{"formula": "enargite-type Cu3SbS4", "case": "antisite antimony on the sulfur sublattice, site 2a at 0 0.18 0.64, in the growth that favours it most", "xc": "r2SCAN with HSE06 band edges", "remark": "further charges may be stable", "E_form (EF at midgap) [eV]": 2.07}
{"formula": "CaMnNb2N4", "sg": "Cmcm", "xc": "r2SCAN", "modulus of rigidity [GPa]": 118, "Young modulus [GPa]": 294, "Poisson's coefficient ν": 0.25, "mass per unit volume [g/cc]": 6.08, "inverse volume compressibility [GPa]": 196, "elastic anisotropy index Aᵁ": 0.15}
{"formula": "Mo6BaTe3S3", "sg": "P-6", "xc": "r2SCAN+rVV10", "electric field gradient Vzz at Ba [×10²¹ V/m²]": 8.79, "EFG asymmetry parameter η at the Ba site": 0.00, "magnitude of CQ(Ba) [MHz]": 50.2, "highest pure quadrupole resonance frequency of barium [MHz]": 25.1, "electric field gradient Vzz at Te [×10²¹ V/m²]": 17.3, "EFG asymmetry parameter η at the Te site": 0.68}
{"formula": "Pt13Ni3", "sg": "Amm2", "xc": "HSE06", "calculated band gap Eg [eV]": 0.00}
{"formula": "C12H14N2O10U", "sg": "P-1", "xc": "r2SCAN with spin–orbit coupling", "valence-band spin splitting [meV]": 0.00, "k-linear spin-splitting coefficient of the valence band [eV Å]": 0.00, "spin splitting ΔCB [meV]": 0.00, "conduction-band spin-splitting coefficient α [eV Å]": 0.00}
{"formula": "Sc2NdNa3Te6", "sg": "C2/m", "case": "zirconium incorporated on the neodymium sublattice, in the growth that favours it most", "xc": "r2SCAN+rVV10 with HSE06 band edges", "E_form (EF at midgap) [eV]": -0.17}
{"formula": "K2NiF4-type VSr2O4", "case": "+2.4% biaxial strain in the (100) plane", "xc": "mBEEF", "electronic density of states near the Fermi level (within about 0.2 eV) [states/eV per atom]": 0.282, "near-EF spin polarization [%]": 99.88, "largest on-site spin moment [μB]": 1.061}
{"formula": "Al4Cr", "sg": "I4/m", "xc": "r2SCAN", "remark": "doubtful: it relaxed to a cell whose proportions differ from the given one's by over 8%; without LO-TO splitting", "highest optical phonon frequency at Γ [1/cm]": 349}
{"formula": "yttrium aluminium monoclinic (YAM)", "case": "compare: mixture", "xc": "RPBE", "volume calculated with the RPBE functional [Å³ per atom]": 14.21, "RPBE formation energy [eV atom⁻¹]": -3.228, "experiment": "volume = 13.60 Å³/atom (293 K, diffraction)"}
{"formula": "Mg4TeSe3", "sg": "R3m", "case": "Br on Se's site, site 3a at 0 0 0.55, in the growth that favours it most", "xc": "r2SCAN+rVV10 with HSE06 band edges", "E_f(q = +1, EF = E_VBM) [eV]": -1.10, "E_f(q = 0, EF = E_VBM) [eV]": 1.29, "E_f(q = -1, EF = E_VBM) [eV]": 4.38}
{"formula": "CuBO2", "sg": "I-42d", "xc": "r2SCAN+D3(BJ)-ATM", "ΔEf [eV atom⁻¹]": -1.61}
{"formula": "Hg2(H4TeO6)(H6TeO6)·2H2O", "sg": "P-1", "case": "n-type carriers", "xc": "r2SCAN with spin–orbit coupling", "thermopower at 600 K for a doping level of 1e+18 cm⁻³ [μV/K]": -669, "thermopower at 600 K for a doping level of 1e+19 cm⁻³ [μV/K]": -471, "thermopower at 600 K for a doping level of 1e+20 cm⁻³ [μV/K]": -274, "thermopower at 600 K for a doping level of 1e+21 cm⁻³ [μV/K]": -88}
{"formula": "AsS2", "sg": "P21", "case": "holes", "xc": "HSE06 with spin–orbit coupling", "maximum power factor per unit relaxation time (PF/τ) at room temperature [×10¹⁰ W/(m K² s)]": 5.6, "maximum power factor per unit relaxation time (PF/τ) at 600 K [×10¹⁰ W/(m K² s)]": 14, "maximum power factor per unit relaxation time (PF/τ) at 900 K [×10¹⁰ W/(m K² s)]": 19}
{"formula": "Cd5STe4", "sg": "I-4", "xc": "TASK", "calculated band gap Eg [eV]": 1.93}
{"formula": "ZnCdMg2Te4", "sg": "Amm2", "case": "neutral antisite cadmium on the zinc sublattice, 48-atom cell, from the pure elements", "xc": "PBEsol", "energy of formation [eV]": -0.10}
{"formula": "NaAsSe2", "sg": "R-3m", "xc": "vdW-DF-cx", "min. optical phonon freq. at Γ (imag. as negative) [1/cm]": 69.71}